Computed values

When BiSbTeSe2 (space group R3m) is calculated with HSE06, the computed band gap is 0.7 eV. As measured, BiSbTeSe2 (tetradymite solid solution, R-3m) has a band gap of 0.3 eV (77 K, scanning tunneling spectroscopy).